Crystal & Space group & Case & Method & Remark & Result & experiment \\
\hline
Pt(100)/Sr$_3$Ti$_2$O$_7$(001) junction, fit 2 & - & - & r2SCAN+rVV10 & - & shortest distance across 2.10 Å; interface dipole 3.52 eV & - \\
ZnSn$_{0.125}$Si$_{0.875}$P$_2$ & I$\bar{4}$2d & random mixed crystal & r²SCAN & - & mean nearest neighbour distances (Sn–P) 2.47 Å; mean nearest neighbour distances (Si–P) 2.26 Å & - \\
ScZr$_3$Sb$_2$ & I4mm & - & r²SCAN & - & volume 22.8 Å³ per atom & - \\
tetraindium tritelluride & Pnnm & free carriers (electrons) & r2SCAN with spin–orbit coupling & The undoped crystal's own electrons and holes change the coefficient by 10 μV/K or more up to 10¹⁸ per cm³ at 600 K and up to 10¹⁹ at 900 K, and the second set's often at heavier doping and lower temperature too. Those values hang on the gap, and on giving electrons and holes the same relaxation time. r2SCAN usually makes a gap too narrow. HSE06 gives these bands a gap of 0.44 eV & Seebeck coefficient at 900 K (doping 1e+18 per cm³) -130 μV/K; Seebeck coefficient at 900 K (doping 1e+19 per cm³) -282 μV/K; Seebeck coefficient at 900 K (doping 1e+20 per cm³) -223 μV/K; Seebeck coefficient at 900 K (doping 1e+21 per cm³) -83 μV/K & - \\
LaY$_5$In$_3$ & P6$_3$/mcm & - & r²SCAN & - & states at the Fermi level 0.77 per eV per atom & - \\
Nb$_{10}$Mo & C2/m & - & GGA-PBEsol & - & density of states within about 0.4 eV of the Fermi level 1.276 states/eV per atom & - \\
AgGaClBr$_3$ & P1 & - & r²SCAN & - & lowest optical phonon at the zone centre (negative if imaginary) 25.65 cm⁻¹ & - \\
Sr-åkermanite (strontium magnesium disilicate) & P$\bar{4}$2$_1$m & - & r²SCAN & - & shear modulus 47.9 GPa; Young's modulus 123 GPa; Poisson ratio 0.28; density 3.68 g/cm³; hydrostatic bulk modulus 94.5 GPa; universal anisotropy index 0.08 & bulk modulus 107 GPa (high-pressure synchrotron X-ray diffraction) \\
Sc$_4$MgGa$_3$ & R$\bar{3}$m & - & r²SCAN & - & mean Bader basin volume (Sc) 13.0 Å³; mean Bader basin volume (Mg) 8.1 Å³; mean Bader basin volume (Ga) 31.7 Å³ & - \\
Sc$_2$CuPdAl$_2$ & C2/m & - & GGA-PBEsol & - & bulk modulus 116 GPa & - \\
ABW-type CsAlSiO$_4$ & - & - & r²SCAN & signs depend on the cell's orientation & electrons' part of the Pockels coefficient (r42) 0.18 pm/V; electrons' part of the Pockels coefficient (r23) 0.18 pm/V; electrons' part of the Pockels coefficient (r51) 0.01 pm/V; electrons' part of the Pockels coefficient (r33) -0.15 pm/V; electrons' part of the Pockels coefficient (r13) 0.01 pm/V & - \\
LiSrSb & Pnma & - & the study of doping limits (r2SCAN, against HSE06's band edges) & - & p-type doping limit above the valence-band top -0.93 eV; n-type doping limit below the conduction-band bottom -0.38 eV & - \\
BaSc$_2$(P$_2$O$_7$)$_2$ & P$\bar{1}$ & at a temperature of 600 K & r²SCAN & - & lattice thermal conductivity (a) 1.5 W/(m K); lattice thermal conductivity (b) 1.4 W/(m K); lattice thermal conductivity (c) 1.6 W/(m K) & - \\
ordered Ge$_{3.5}$Si$_{2.5}$C & R3m & neutral point defect C$_{\mathrm{i}}$, supercell of 42 atoms & GFN1-xTB (tight binding) & - & density of states within about 0.4 eV of the Fermi level 0.184 states/eV per atom & - \\
(SiO$_2$)$_{0.61}$(CaO)$_{0.39}$ glass & - & - & r2SCAN+rVV10 & a learned potential made the glass; this method failed its lab check; its conductivities tend to be low & Allen-Feldman thermal conductivity (600 K) 0.987 W/(m K) & - \\
Zn4SSe3 & P3m1 & (11-20) surface, 9.8 Å film & r²SCAN & - & surface energy 0.38 J/m² & - \\